First-principles data

GaBi₃S₆ (Cmc2₁), S-on-Ga antisite (SGa) / DD-RSH-CAM (remark: further charges may be stable) / transition level above valence band (+3/-1) 1.14 eV / transition level below conduction band (+3/-1) 0.98 eV
In₂Zr₅C₃ (R-3m) / r²SCAN / field gradient Vzz (In) -26.6 ×10²¹ V/m² / field gradient's asymmetry (In) 0.00 / quadrupole coupling size (In) 497 MHz / highest NQR line (In) 82.9 MHz
chalcopyrite AlAgS₂ (I-42d) / HSE06 / calculated band gap 3.14 eV; vs observed: band gap 3.13 eV (single crystal, room-temperature gap)
Ga₂PtCoTe₆ (P-31m) / r2SCAN+rVV10 / formation energy -0.20 eV/atom
In₉Rh₄Y₁₁ (Cmmm) / r2SCAN, from the elastic constants / longitudinal sound speed of a polycrystal 4.20 km/s / shear sound speed of a polycrystal 2.32 km/s / Debye temperature from the elastic constants 265 K
Sc2Ni3Al (P63/mmc) / r²SCAN / shear modulus 64.7 GPa / Young's modulus 168 GPa / Poisson ratio 0.30 / density 5.69 g/cm³ / hydrostatic bulk modulus 137 GPa / universal anisotropy index 0.95
Cd(C₄H₃N₂Cl)₂(SCN)₂ (P-1), holes / r2SCAN + spin-orbit coupling (remark: The holes are so heavy that they may hop rather than move in bands, which the calculation assumes) / Seebeck coefficient at 300 K (doping 1e+18 per cm³) 732 μV/K / Seebeck coefficient at 300 K (doping 1e+19 per cm³) 534 μV/K / Seebeck coefficient at 300 K (doping 1e+20 per cm³) 334 μV/K / Seebeck coefficient at 300 K (doping 1e+21 per cm³) 127 μV/K
GdTlK₂I₆ (C2) / r2SCAN+rVV10 / site moments (Gd) 7.01 μB